## Zn2Hf3Ta2O13 (space group P1)
hybrid DFT (HSE06) results
calculated least direct gap: 5.10 eV
density: 9.36 g/cm³
energy above competing phases: 78 meV/atom

## U2Rh3Si5 (space group Ibam)
DFT (r2SCAN) results
net magnetic moment: 0.00 μB/atom

## hulsite (Fe3O2(BO3))
DFT (r2SCAN) results
density: 4.85 g/cm³
energy above competing phases: 13 meV/atom
cohesive energy: 5.64 eV/atom
states at Fermi level: 0.27 per eV per atom
experiment: Fe3O2(BO3) (paigeite, Pbam): density 4.7 g/cm³

## In2SeS (space group P-3m1), 2D sheet, 2 ML
HSE06@PBE results
calculated band gap: 1.89 eV

## YPdP (space group P63/mmc)
DFT (r2SCAN) results
density: 6.66 g/cm³
energy above competing phases: 7 meV/atom
cohesive energy: 5.25 eV/atom
states at Fermi level: 0.33 per eV per atom

## cubic BaF2 (space group Fm-3m), at 8 GPa
PBEsol+D3 results
volume: 17.4 Å³/atom
experiment: BaF2 (Fm-3m) at ambient pressure: volume 19.86 Å³/atom (diffraction)

## RePd7 (space group Fm-3m)
DFT (r2SCAN) results
volume: 14.8 Å³/atom

## NaSrLaBr6 (space group P3), temperature: 300
Boltzmann equation in PET-MAD, on a structure that the potential relaxed and DFT didn't results
share of the lattice thermal conductivity that is tunnelling between modes at 300 K by the Boltzmann equation in a learned potential: 29 %
share of the heat-carrying phonons' scattering that is by four-phonon collisions at 300 K by the Boltzmann equation in a learned potential: 9 %
free path beyond which half of the heat is carried at 300 K by the Boltzmann equation in a learned potential: 5.8 nm